Measured properties

Fe3Al2(SiO4)3 (almandine, Ia-3d, Z = 8) by measurement -> unit cell volume 1529 Å³
UBe13 (NaZn13-type cubic, Fm-3c, 112 atoms per cell, 300 K, powder XRD) by measurement -> unit cell volume 1079 Å³
C8H6F8IN (P-1, Z = 2, 200 K, diffraction) by measurement -> unit cell volume 596.3 Å³
La3Co4Sn13 (Pm-3n, 40 atoms per cell, 295 K, powder X-ray diffraction) by measurement -> unit cell volume 895 Å³
Zr (hcp, P63/mmc, 2 atoms per cell) by measurement -> unit cell volume 46.69 Å³
Mg2Si (cF12, Fm-3m, Z = 4) by measurement -> unit cell volume 256 Å³
Zn2TiO4 (β, cubic spinel, Fd-3m, Z = 8) by measurement -> unit cell volume 607 Å³
SiC (Cmc21, Z = 12, 292 K, diffraction) by measurement -> unit cell volume 248.3 Å³